vdW-DF3-opt2 run on MnFe2Si (space group Fm-3m) finished: μ_spin(Fe) = 0.52 μB, μ_spin(Mn) = 2.43 μB [expt.: ordered moment = 2.3 μB (L2_1 full Heusler, for Mn, neutron diffraction)]
r²SCAN + SOC run on NiMoP2 (space group P63/mmc), valence-band holes (remark: The undoped crystal's own electrons and holes change the coefficient by 10 μV/K or more up to 10²¹ per cm³ at 300 K, up to 10²¹ at 600 K and up to 10²¹ at 900 K, and the second set's often at heavier doping and lower temperature too. Those values, of which some even have their sign reversed, hang on the overlap, and on giving electrons and holes the same relaxation time. r2SCAN can close a real gap. HSE06 gives these bands no gap) finished: thermoelectric power (TEP) at 300 K with doping of 1e+21 per cubic centimetre = -1 uV/K
r2SCAN run on As2S2O9 (space group P21/c) finished: average volume per atom = 14.8 Å3/atom [expt.: volume = 14.13 Å³/atom (diffraction)]
r2SCAN run on Ba3Si6O9N4 (space group P3) finished: electron effective mass = 0.46 m_0
r²SCAN+rVV10, for the best-conducting or the mean polarisation run on Nb3TiAg8Sr3O13 (space group C2), wavelength: 633, thickness: 10 (remark: above a zero of ε1 at 0.60 eV that is too damped to count) finished: ħω_p of the lowest plasmon (most conductive polarisation or polarisation average) = 2.21 eV
r²SCAN+U shifted to the HSE06 gap run on SrV2(PO4)2·2H2O (space group C2/m) finished: zero-frequency electronic refractive index = 1.72, optical permittivity ε_opt = 2.96, index of refraction at 589 nm = 1.74, optical anisotropy Δn in the long-wavelength limit = 0.025, 589 nm birefringence = 0.032, constringence = 54
r2SCAN run on Ag3SF (space group C2/m) finished: bulk modulus B = 37.7 GPa
HSE06 run on FeClF (space group P42/mmc) finished: calculated electronic band gap = 4.34 eV
r2SCAN run on InMg2Ba5 (space group Pbam) finished: worst-axis resistivity scaling figure of merit ρ0 × λ = 112 ×10⁻¹⁶ Ω m²
r²SCAN+U run on MgNiSiO4 (space group Pnma) finished: net magnetization = 0.00 μB per atom
r2SCAN run on Tm2O3 (space group Ia-3), at 300 K finished: wavenumber below which modes carry 50% of the heat in a polycrystal with 100 nm grains = 74 cm⁻¹, wavenumber below which modes carry 90% of the heat in a polycrystal with 100 nm grains = 150 cm⁻¹
r2SCAN run on Fe2BaN2 (space group Ibam) finished: average volume per atom = 17.9 Å3/atom